When FrCrSe2 (R-3m) is calculated with optB86b-vdW+U, the mean electron effective mass is 0.28 m_e.

We ran PET-OMat-S (machine-learned potential) on BeO (Pm-3n) (at 5 GPa) and found that its lowest optical phonon at the zone centre (negative if imaginary) is 325.7 cm⁻¹, its mean lattice thermal conductivity at 300 K is 70.57 W/(m K) and its mean lattice thermal conductivity at 300 K with a single isotope of each element is 70.76 W/(m K). As measured, BeO (P63mc) at ambient pressure has a thermal conductivity of 370 W/(m K) (300 K).